## Hf2Ni2Sn (P42/mnm, Z = 4, X-ray diffraction)
Experimental results
volume of the conventional unit cell: 334.2 Å³

## Ni5Zr (AuBe5 type, F-43m, Z = 4, powder)
Experimental results
volume of the conventional unit cell: 301.7 Å³

## LiBeP (P4/nmm, Z = 2, diffraction)
Experimental results
volume of the conventional unit cell: 78.91 Å³

## ZnTe (F-43m, 8 atoms per cell)
Experimental results
volume of the conventional unit cell: 225.6 Å³

## MgZn2 (MgZn2 type (C14), P63/mmc, Z = 4)
Experimental results
volume of the conventional unit cell: 202 Å³

## NbN (NaCl type, Fm-3m, Z = 4, 298 K)
Experimental results
volume of the conventional unit cell: 84.84 Å³

## Li (Im-3m, 2 atoms per cell, 20 K, diffraction)
Experimental results
volume of the conventional unit cell: 42.09 Å³

## Fe7Th2 (β, Gd2Co7 type, R-3m, hexagonal axes, 54 atoms per cell)
Experimental results
volume of the conventional unit cell: 869.2 Å³

## SrSm2Al2O7 (I4/mmm, Z = 2, X-ray diffraction)
Experimental results
volume of the conventional unit cell: 275.1 Å³

## Cs2MoCl6 (Fm-3m, Z = 4, powder)
Experimental results
volume of the conventional unit cell: 1083 Å³

## MgCN2 (R-3m, hexagonal axes, Z = 3, powder X-ray diffraction)
Experimental results
volume of the conventional unit cell: 131.1 Å³

## MgSnF6 (LiSbF6 type, R-3, hexagonal axes, Z = 3)
Experimental results
volume of the conventional unit cell: 331.6 Å³